H-phase Ti$_2$CAl
functional: PBEsol
V/N: 14 Å³/atom

SnP$_6$S [Cm]
functional: optB86b-vdW
V/N: 21 Å³/atom

GaAlN2 [R-3m]
functional: PBEsol
V/N: 9 Å³/atom

K2NaTlAs2 [Ibam]
functional: PBE
V/N: 31 Å³/atom

InGa$_2$P$_3$ [I$\bar{4}$m2]
functional: PBE
V/N: 23 Å³/atom

LiRu2Rh [P3m1]
functional: r2SCAN
V/N: 14 Å³/atom

Na$_3$TbTl$_4$ [R32]
functional: r2SCAN
V/N: 26 Å³/atom

body-centered cubic Ta
functional: r2SCAN
V/N: 18 Å³/atom
measured: volume = 18.01 Å³/atom (diffraction)

SrIr2 [Fd-3m]
functional: PBEsol
V/N: 19 Å³/atom

YZnInS$_4$ [Imma]
functional: r²SCAN+rVV10
V/N: 23 Å³/atom

LiFe2F6 [P42nm]
functional: r²SCAN+U
V/N: 11 Å³/atom
measured: volume = 11.34 Å³/atom (diffraction)

CdZnS2 [P-4m2], at 1 GPa
functional: PBEsol
V/N: 22 Å³/atom

InP, +1.5% uniaxial strain parallel to [001]
functional: GFN1-xTB (tight binding)
V/N: 27 Å³/atom
measured: unstrained InP (F-43m): volume = 25.41 Å³/atom (diffraction)

SrGaSiH [P3m1]
functional: LAK
V/N: 19 Å³/atom
measured: volume = 19.00 Å³/atom (diffraction)

Mn$_2$Th$_4$As$_3$N$_4$ [I4/mmm]
functional: r2SCAN
V/N: 20 Å³/atom

NpGa$_6$ [P4/nbm]
functional: PBE
V/N: 19 Å³/atom